{"compound": "Rb2FeCl2F2", "space_group": "C2/m, #12", "method": "DFT-HSE06", "theoretical energy band gap [eV]": 4.19}
{"compound": "ZnGaAlSe4", "space_group": "I-4, #82", "method": "DFT-r2SCAN", "remark": "signs depend on the cell's orientation", "piezoelectric matrix element e14 (stress-charge form) [C/m²]": 0.07, "piezoelectric matrix element e15 (stress-charge form) [C/m²]": 0.01, "piezoelectric matrix element e31 (stress-charge form) [C/m²]": 0.00, "piezoelectric matrix element e36 (stress-charge form) [C/m²]": 0.10}
{"compound": "Ba2Zn3As2O2", "space_group": "I4/mmm", "system": "electrons", "method": "r2SCAN + SOC", "remark": "The undoped crystal's own electrons and holes change the coefficient by 10 μV/K or more up to 10¹⁸ per cm³ at 600 K and up to 10¹⁹ at 900 K, and the second set's often at heavier doping and lower temperature too. Those values hang on the gap, and on giving electrons and holes the same relaxation time. r2SCAN usually makes a gap too narrow. HSE06 gives these bands a gap of 0.96 eV", "S (300 K, doping 1e+18 cm⁻³) [uV/K]": -373, "S (300 K, doping 1e+19 cm⁻³) [uV/K]": -190, "S (300 K, doping 1e+20 cm⁻³) [uV/K]": -60}
{"compound": "Pr2O2(CO3)", "space_group": "Cmcm, #63", "method": "DFT-r2SCAN", "conduction-band density-of-states effective mass [m0]": 1.7, "N_c at 300 K [cm⁻³]": 5.8e+19, "energy distance from the lowest conduction band to the next [eV]": 0.00, "hole effective mass m_h* [m0]": 1.9, "m_dh* [m0]": 3.1, "N_v at 300 K [cm⁻³]": 1.4e+20}
{"compound": "FePt2Ni", "space_group": "P4/mmm, #123", "method": "N12", "theoretical energy band gap [eV]": 0.00}
{"compound": "In2AlSb3", "space_group": "I-4m2, #119", "method": "r2SCAN and r2SCAN+rVV10", "max. polar LO freq. [cm^-1]": 316}
{"compound": "PbFeP2O7", "space_group": "P21/c, #14", "system": "at 300 K", "method": "r2SCAN+U", "phonon thermal conductivity [W/m-K]": 1.2, "phonon thermal conductivity of the isotopically pure crystal [W/m-K]": 1.2, "lattice thermal conductivity at a grain size of 100 nm [W/m-K]": 1.0, "thermal diffusivity α (lattice only) [mm²/s]": 0.56, "isochoric volumetric heat capacity [MJ/(m³ K)]": 2.14, "heat-capacity-weighted anharmonic phonon linewidth as a percentage of frequency": 3.2}
{"compound": "ordered In0.25Ga0.75N", "space_group": "I-42m, #121", "system": "(100) surface plane, 11.6 Å film", "method": "DFT-r2SCAN", "theoretical smallest valence-to-conduction band gap at the same k-point [eV]": 0.982, "measured": "In0.25Ga0.75N (alloy, P63mc): band gap 2.55 eV (film, 105 nm, 295 K, optical transmission)"}
{"compound": "O0.6Sc0.4 glass", "system": "holes trapped by the film itself, mean over sites", "method": "DFT-HSE06", "remark": "this method missed its lab check; a learned potential made the glass", "vertical defect level above E_v, charge state +1 to 0 [eV]": 2.68, "vertical (Franck–Condon) +1 → 0 transition level below the CBM [eV]": 2.81}
{"compound": "Ta2O5", "space_group": "P-1", "method": "GLLB-SC", "remark": "doubtful", "harmonic mean of the directional hole effective masses [m0]": 1.235}
{"compound": "Cu5FeAl2Cr2O10", "space_group": "C2/m", "method": "r2SCAN+U", "bulk modulus B [GPa]": 174}
{"compound": "Ti2Rh2Cu2InAl", "space_group": "P-4m2", "method": "DFT-r2SCAN", "elastic constant C11 [GPa]": 255, "elastic constant C12 [GPa]": 96.2, "elastic constant C13 [GPa]": 155, "elastic constant C33 [GPa]": 195, "elastic constant C44 [GPa]": 75.6, "elastic constant C66 [GPa]": 32.2}
{"compound": "ZrV15C8S8", "space_group": "P3m1", "method": "DFT-r2SCAN", "density of states within about 0.4 eV of the Fermi energy [states/eV per atom]": 0.672}
{"compound": "Ba3CaPa2O9", "space_group": "P-3m1, #164", "method": "DFT-r2SCAN", "remark": "has imaginary modes; without LO-TO splitting", "highest-frequency Γ mode without LO–TO splitting [cm^-1]": 780}
{"compound": "interface of Ga0.625In0.375Sb with In0.5Al0.125Ga0.375Sb on a (110) Ga0.625In0.375Sb substrate", "method": "HSE06 + SOC", "electron barrier from Ga0.625In0.375Sb into In0.5Al0.125Ga0.375Sb [eV]": 0.167, "hole barrier from Ga0.625In0.375Sb into In0.5Al0.125Ga0.375Sb [eV]": 0.017, "theoretical E_g(Ga0.625In0.375Sb) [eV]": 0.260, "theoretical E_g(In0.5Al0.125Ga0.375Sb) [eV]": 0.444}
{"compound": "La3PTe2", "space_group": "P-3m1, #164", "method": "r2SCAN+rVV10", "density of states at the Fermi level with spin-orbit coupling [per eV per atom]": 0.46}